| composition | volume of the unit cell [Å³], measured |
|---|---|
| Ge2N2O (Cmc21, Z = 4, time-of-flight neutron diffraction) | 273.6 |
| ErMg (Pm-3m, Z = 1, diffraction) | 53.07 |
| YAl2Si2 (P-3m1, Z = 1, powder, X-ray diffraction) | 100.3 |
| UWC2 (Pnma, Z = 4, 295 K, neutron powder diffraction) | 199.7 |
| PbC6O9N6H12 (P-1, Z = 2, 110 K, diffraction) | 675.9 |
| MgFe2O4 (spinel, Fd-3m, Z = 8, ambient conditions) | 590.8 |
| SrWO4 (scheelite, I41/a, Z = 4) | 350.5 |
| CeInAu (P-62m, Z = 3, diffraction) | 218.4 |
| Rb4SnSb6 (P-3, 66 atoms per cell, diffraction) | 2781 |
| Ta6Si7Ni16 (Fm-3m, Z = 4, powder X-ray diffraction) | 1411 |
| C4H12O3NCl (P1, 21 atoms per cell, 110 K, diffraction) | 194 |
| Er (hexagonal, P63/mmc, 2 atoms per cell) | 61.35 |
| Gd2Co17 (Th2Zn17 type, R-3m, hexagonal axes, 57 atoms per cell, single crystal) | 738.9 |
| YbP2H4NO7 (P21/c, Z = 4, 120 K, diffraction) | 692 |
| CeMnSbO (P4/nmm, 8 atoms per cell, quoted from Nientiedt et al. 1997) | 169.3 |
| LaHO (P4/nmm, 24 atoms per cell, synchrotron X-ray powder diffraction) | 373.5 |
| LuBe13 (NaZn13 type, Fm-3c, Z = 8) | 1054 |
| H3C6SO2 (P21/c, Z = 4, 293 K, diffraction) | 539.3 |
| ScCl3 (α-TiCl3 type, R-3, hexagonal axes, 24 atoms per cell, X-ray diffraction) | 626.8 |
| CaB6 (D2_1, Pm-3m, 7 atoms per cell) | 71.65 |
| BaMnF4 (Cmc21, Z = 4, 245 K, diffraction) | 382.2 |
| W (bcc (A2), Im-3m, 2 atoms per cell) | 31.46 |
| Ni3S2 (R32, hexagonal axes, Z = 3, diffraction) | 202.5 |
| EuB6 (Pm-3m, 7 atoms per cell, X-ray diffraction) | 73.32 |